Simulation summary

## BaV2CoO8 (P-3), (10-10) surface, 13.4 Å film
r2SCAN+rVV10 results
maximum site-projected spin moment: 3.163 μ_B

## manganese iron molybdenum oxide (Mn2FeMoO6) (R3)
DFT-r2SCAN results
remark: doubtful: the run may have ended in a false, metastable or unconverged electronic or spin state
maximum site-projected spin moment: 4.221 μ_B
experiment: ordered moment = 3.8 μB (for Mn, 10 K, powder neutron diffraction)

## Ti-W-Ru-Co compound Ti3WRu3Co (P4mm)
BLYP results
remark: doubtful: the run may have ended in a false, metastable or unconverged electronic or spin state
maximum site-projected spin moment: 0.001 μ_B

## Na3ErCl6 (P21/c)
DFT-HSE06 results
maximum site-projected spin moment: 2.959 μ_B